Simulation summary

## In3GaAl2As6 (space group Cm)
HSE06 results
lattice parameter a: 13.79 Å
b-axis length: 4.156 Å
unit-cell edge length c: 11.78 Å
mass per unit volume: 4.992 g/cm^3
average nearest-neighbor distance: 2.499 Å
conventional-cell β: 115.3 degrees

## 1T-SnSe2 (space group P-3m1)
r2SCAN+rVV10 results
lattice parameter a: 3.826 Å
unit-cell edge length c: 6.233 Å
mass per unit volume: 5.816 g/cm^3
average nearest-neighbor distance: 2.713 Å
mean interatomic distance between tin and its 6 nearest neighbouring atoms: 2.713 Å
experiment: a = 3.811, c = 6.136 Å (diffraction), density 6.01 g/cm³ (trigonal)

## GaPSe4 (space group P-42c), substitutional silicon on the gallium site, 1/4 substitution
r2SCAN+D3(BJ) results
lattice parameter a: 6.044 Å
unit-cell edge length c: 8.881 Å
mean distance between the dopant and its 4 nearest neighbours: 2.293 Å
change in average atomic volume: -1.976 %

## BaMnNiAs2 (space group F222)
PBEsol results
lattice parameter a: 5.625 Å
b-axis length: 5.640 Å
unit-cell edge length c: 12.55 Å
mass per unit volume: 6.686 g/cm^3
average nearest-neighbor distance: 2.572 Å
mean interatomic distance between arsenic and its 4 nearest neighbouring atoms: 2.374 Å

## Ba2SnTe3 (space group C2/m)
PBEsol results
lattice parameter a: 8.239 Å
b-axis length: 4.759 Å
unit-cell edge length c: 11.72 Å
mass per unit volume: 5.609 g/cm^3
average nearest-neighbor distance: 3.339 Å
mean interatomic distance between barium and its 6 nearest neighbouring atoms: 3.440 Å

## Ga4S3Te3 (space group Cm)
r2SCAN+D3(BJ) results
lattice parameter a: 19.99 Å
b-axis length: 3.650 Å
unit-cell edge length c: 7.023 Å
mass per unit volume: 4.983 g/cm^3
average nearest-neighbor distance: 2.449 Å
conventional-cell β: 99.66 degrees

## K3TaSeTe3 (space group R3m)
HSE06 results
lattice parameter a: 12.30 Å
unit-cell edge length c: 7.092 Å
mass per unit volume: 4.071 g/cm^3
average nearest-neighbor distance: 2.807 Å
shortest Se nearest-neighbour distance: 2.358 Å
largest Se–ligand distance in the first coordination shell: 2.358 Å

## LaAuZn2Si (space group C2), substitutional aluminum on the silicon site, 1/5 substitution
r2SCAN results
lattice parameter a: 6.110 Å
b-axis length: 10.47 Å
unit-cell edge length c: 4.315 Å
mean distance between the dopant and its 5 nearest neighbours: 2.566 Å
change in average atomic volume: 1.007 %